In the lab, Li3GaN2 (Ia-3) shows a volume of 9.20 Å³/atom (diffraction). When Li3GaN2 in Ia-3 is calculated with DFT-r2SCAN, the volume per atom is 9.1 Å³ per atom. When triclinic CaCrAmO4 in No. 2 is calculated with r²SCAN+U, the absolute value of the spin moment μS at the Cr site (SOC included) is 2.31 Bohr magnetons and the absolute value of the spin moment μS at the Am site (SOC included) is 5.14 Bohr magnetons. When Ti2ZnN in R-3m (+1.6% uniaxial strain along [1-100]) is calculated with OFR2, the mean density of states in a window of roughly ±0.2 eV centred on EF is 0.632 states/eV per atom and the mean Fermi speed is 2.925 10⁵ m/s. We ran r²SCAN+rVV10 on monoclinic HI2 in No. 12 and found that its electronic density of states at the Fermi level N(EF) is 0.17 per eV per atom. When rhombohedral Cs2AgAlF6 in No. 166 is calculated with DFT-r2SCAN, the volume per atom is 17.4 Å³ per atom. When tetragonal ScIr2Ga in No. 123 is calculated with DFT-r2SCAN, the unscreened free-electron (Drude) plasma energy is 3.23 eV, the smallest eigenvalue of the unscreened plasma frequency tensor is 2.83 eV, the energy of the lowest plasmon mode is 15.66 eV, the fraction of incident sunlight absorbed by an opaque specimen is 45 %, the visible light transmission (VLT) through a 10 nm film is 22 % and the width of the hyperbolic frequency range is 0.00 eV. When orthorhombic GdTi2O5 in No. 55 is calculated with r²SCAN+U, the average on-site harmonic force constant for gadolinium is 168 N/m, the average on-site harmonic force constant for titanium is 371 N/m and the average on-site harmonic force constant for oxygen is 197 N/m. When monoclinic Cu3TiO4 in No. 10 is calculated with r²SCAN+U, the energy above hull (E_hull) is 57 meV/atom and the calculated density is 5.47 g/cc. When orthorhombic FeTiF6 in No. 71 is calculated with r²SCAN+U, the largest on-site spin moment (sphere-integrated) is 3.51 Bohr magnetons. We ran DFT-PBEsol on K7Au5Sb4O16 in P2 (on the lattice of K7Ag5Sb4O16) and found that its harmonic average of the effective mass of holes over crystal directions is 2.284 m₀. Measurements on Bi2Se3 (rhombohedral, R-3m) find a band gap of 0.3 eV (single crystal). We ran DFT-HSE06 on rhombohedral bismuth(III) selenide in No. 167 and found that its computed Eg is 1.22 eV. When Mo4GaGeC2 in P-6m2 is calculated with DFT-r2SCAN, the real part of the dielectric function at 633 nm is -3.8 and the dielectric loss factor ε″ at 633 nm wavelength is 20. In experiments on unstrained Ga0.2In0.8P (alloy, F-43m), the band gap is 1.54 eV (single crystal, 300 K, direct, absorption). When In4GaP5 in R3m (on the lattice of In4GaAs5) is calculated with HISS, the computed Eg^dir is 1.059 eV. When monoclinic CaMg11Rh in No. 12 is calculated with DFT-r2SCAN, the unscreened free-electron (Drude) plasma energy is 4.35 eV, the smallest eigenvalue of the unscreened plasma frequency tensor is 4.04 eV, the energy of the lowest plasmon mode is 10.87 eV, the plasmonic quality factor −ε1/ε2 at 633 nm is 1.1, the fraction of incident sunlight absorbed by an opaque specimen is 23 % and the visible light transmission (VLT) through a 10 nm film is 27 %. When paired Bi-on-Se and Se-on-Bi antisites in rhombohedral Bi8Se9 in No. 166 (charge: 0) is calculated with r²SCAN+rVV10, the formation energy of a close antisite pair is 0.19 eV. When K2AuBi in Cmcm is calculated with r²SCAN+rVV10, the shear modulus is 8 GPa and the tensile modulus is 21 GPa. When LiSbBr4 in P2/m is calculated with r²SCAN+rVV10, the m*h (12° off [10−1]) is 0.45 m₀, the m*h (14° off [101]) is 1.7 m₀ and the hole effective mass along the b axis is 2.6 m₀. We ran DFT-r2SCAN on monoclinic Ru2CuAl6 in No. 15 (uniaxial strain ε = -1.5% along [010]) and found that its mean density of states in a window of roughly ±0.4 eV centred on EF is 0.445 states/eV per atom, its energy relative to the unstrained structure is 0.889 meV/atom and its axial stress under uniaxial loading (tensile positive) is -0.873 GPa. When monoclinic SrCu2(SeO3)2Cl2 in No. 4 is calculated with r²SCAN+U, the net magnetization is 0.00 μB/atom. When the (10-11) surface of CaCu5-type YFe5 in P6/mmm (ending in half a plane of Fe over Fe and YFe2) is calculated with DFT-r2SCAN, the magnetic moment within the atomic spheres of the uppermost Fe atoms is 2.96 Bohr magnetons and the magnetic moment within the atomic spheres of the uppermost Y atoms is 0.34 Bohr magnetons. When the (10-10) surface of Y4Zn3Sn in R-3m (7.3 Å film) is calculated with PET-OMAD-S (machine-learned potential), the γ_surf is 1.14 J/m2. We ran DFT-r2SCAN on orthorhombic LiMnSi2B12 in No. 62 and found that its largest atomic magnetic moment is 3.61 Bohr magnetons, its spontaneous magnetization is 0.33 T, its magnitude of the spin polarisation P at the Fermi energy is 82 % and its E(lowest non-FM order) − E(FM) is 38 meV per magnetic atom. When the (001) surface of Ba3InP3 in Pnma (ending in half a plane of Ba over Ba, P, P, P, Ba, In, In, Ba, P, P, P, Ba, 2 Ba and Ba, from the bulk band edges) is calculated with DFT-HSE06, the E_vac − E_CBM is 1.31 eV. We ran strained cells' levels (r²SCAN, without spin-orbit coupling) on orthorhombic TlCu3S2 in No. 60 and found that its DP constant for holes is 1.8 eV.